| crystal | space group | system | functional | remark | result | experimental value |
|---|---|---|---|---|---|---|
| C12H22N4O10 | P-1 | - | r2SCAN+rVV10 | - | volume 8 Å³/atom | volume = 8.86 Å³/atom (200 K, diffraction) |
| Sc2Fe17C2 | C2/m | - | r²SCAN | - | site moments (Sc) -0.26 μB; site moments (C) -0.12 μB | - |
| Tl3Nd2HoS6 | C2/m | - | r2SCAN+rVV10 | - | nearest neighbours (Ho–S) 2.74 Å; nearest neighbours (Nd–S) 2.83 Å; nearest neighbours (Tl–S) 3.20 Å | - |
| CaMg4Au | Pmma | - | r²SCAN | - | states at Fermi level with spin-orbit coupling 0.40 per eV per atom | - |
| Ag2In2TeSe3 | C2 | at T = 300 K | r2SCAN+rVV10 | - | lattice thermal conductivity within one 100 nm grain (a) 0.58 W/(m K); lattice thermal conductivity within one 100 nm grain (b) 0.52 W/(m K); lattice thermal conductivity within one 100 nm grain (c) 0.57 W/(m K) | - |
| Sr2BrCl3 | Amm2 | - | r2SCAN+rVV10 | - | field gradient Vzz (Br) -7.29 ×10²¹ V/m²; field gradient's asymmetry (Br) 0.66; quadrupole coupling size (Br) 54.4 MHz; highest NQR line (Br) 29.1 MHz | - |
| α-quartz SiO2 | P3221 | Mg-on-Si substitution complexed with an As-on-Si substitution | r²SCAN | As_Si–Mg_Si(-3) has rearranged away from the named sites; the host may rearrange around As_Si–Mg_Si(-3); As_Si–Mg_Si(-3) may not be converged | transition level above valence band (-1/-3) 5.51 eV | - |
| Rb2TlInF6 | Fm-3m | - | r²SCAN | - | calculated band gap 4.2 eV | - |
| rhombohedral ZnTiO3(10-14)/hexagonal AlN(10-10) heterointerface | - | - | r2SCAN+rVV10 with HSE06 band edges | - | valence offset (film less substrate) -0.975 eV; conduction offset (film less substrate) -1.86 eV | - |
| CuPF6 | Fm-3m | - | HSE06 | - | electronic permittivity 1.91; refractive index 1.38; birefringence 0.000; reflectance below the gap 0.026; electronic polarisability 6.25 Å³ per formula unit | - |
| Y2NbRh5Ga2 | P4/mbm | - | r²SCAN | - | unscreened plasma energy of free electrons 3.67 eV; least unscreened plasma energy over polarisations 1.90 eV; lowest plasmon 12.84 eV; sunlight absorbed by an opaque piece 43 %; daylight through a 10 nm film 26 %; width of hyperbolic range 0.00 eV | - |
| Li2Ni3GaO8 | C2/m | - | r2SCAN+U | - | volume 9 Å³/atom | - |
| CsScCdBr6 | P312 | - | r²SCAN | - | lowest optical phonon at the zone centre (negative if imaginary) 34.49 cm⁻¹ | - |
| PbBi4Te7 | P-3m1 | - | r2SCAN+rVV10 | - | energy above hull 1 meV/atom; cohesive energy 2.87 eV/atom; density 7.69 g/cm³; formation energy with spin-orbit coupling -0.225 eV/atom | density = 7.94 g/cm³ (kochkarite, measured specific gravity, natural mineral), formation enthalpy = -223 kJ/mol |
| C14H10Co2O10 | P-1 | - | r2SCAN+rVV10 | - | calculated least direct gap 2.70 eV | - |
| LiZnPSe4 | I-4 | at T = 300 K | r2SCAN+rVV10 | - | lattice thermal conductivity within one 100 nm grain (a) 1.7 W/(m K); lattice thermal conductivity within one 100 nm grain (b) 1.7 W/(m K); lattice thermal conductivity within one 100 nm grain (c) 1.9 W/(m K) | - |
| TiMoN(110) | I41md | t_film = 7.4 Å | PBEsol | - | work function 3.6 eV | - |
| substitutional S on the Si site at the TiSi(111)/Si(001) interface | - | 1.12×10¹⁴ atoms/cm² | r²SCAN | a lone dopant may differ; an idealized interface; this method failed its lab check | energy relative to the main interface site (in place of Si, in the second atomic layer of TiSi) 0.00 eV; energy relative to the main interface site (in place of Si, in the interior of TiSi) 1.12 eV | - |
| Co2HfGe | Fm-3m | - | r²SCAN | - | nearest neighbours (Co–Ge) 2.60 Å; nearest neighbours (Co–Hf) 2.60 Å | - |
| CsLiAs | C2/m | - | r2SCAN+rVV10 | - | electron effective mass 0.38 m_e | - |
| Zn2VN3 | Cmc21 | Ni-on-Zn substitution | r2SCAN with HSE06 band edges | further charges may be stable | transition level above valence band (+1/0) 0.96 eV; transition level below conduction band (+1/0) 1.39 eV; transition level above valence band (0/-1) 2.07 eV; transition level below conduction band (0/-1) 0.27 eV | - |
| CoPt2 | Cmcm | - | r2SCAN+SOC | - | orbital moments (spins along b, Co) 0.070 μB | - |
| SrY2TiN4 | Cmcm | - | r²SCAN | - | bulk over shear modulus 1.84; longitudinal sound speed 6.76 km/s; transverse sound speed 3.79 km/s; mean sound speed 4.22 km/s; Debye temperature 506 K; minimum lattice thermal conductivity 1.3 W/(m K) | - |
| Li2NiMnTi2O8 | C2/m | - | r2SCAN+U | - | mean Bader charge (Li) 0.91 e; mean Bader charge (Ni) 1.31 e; mean Bader charge (Mn) 1.99 e; mean Bader charge (Ti) 2.37 e; mean Bader charge (O) -1.23 e | - |
| Sr2CoGe2O7 | P-421m | - | HSE06 | - | calculated band gap 3.5 eV | - |
| CrNbS5 | P21/m | - | r2SCAN+rVV10 | the magnetic order is undecided | largest atomic moment 2.58 μB; magnetisation 0.24 T; size of the spin polarisation at Fermi level 54 %; lead of parallel spins over the best other order 1 meV per magnetic atom | - |
| GaN | - | F migration by the interstitial mechanism, wurtzite, charge -1 | r²SCAN | this method missed its lab check | migration barrier (along [0 0 1]) 2.03 eV | - |
| Sc4GeTeSe2 | P2/m | - | HSE06 | - | calculated band gap 0.0 eV | - |
| Y2RuPd | P4/mmm | - | r²SCAN | - | permittivity at 633 nm (ε1) -3.6; permittivity at 633 nm (ε2) 16 | - |
| Zr4TiCu | P4/mmm | - | r²SCAN | - | plasma frequency 2.95 eV; rms Fermi velocity 2.68 ×10⁵ m/s; resistivity times mean free path 16.6 ×10⁻¹⁶ Ω m²; lowest plasma frequency 2.87 eV; highest plasma frequency 3.09 eV; resistivity times mean free path along best axis 16.2 ×10⁻¹⁶ Ω m² | - |
| Ca3Mg | P4/mmm | - | r²SCAN | - | states at the Fermi level per eV per atom of its element (Ca 3d) 0.87 | - |
| 4H-SiC | P63mc | free carriers (electrons) | HSE06+SOC | - | highest power factor over relaxation time (with a coefficient of at least 100 microvolt per K, 300 K) 9.0 ×10¹⁰ W/(m K² s); highest power factor over relaxation time (with a coefficient of at least 100 microvolt per K, 600 K) 45 ×10¹⁰ W/(m K² s) | - |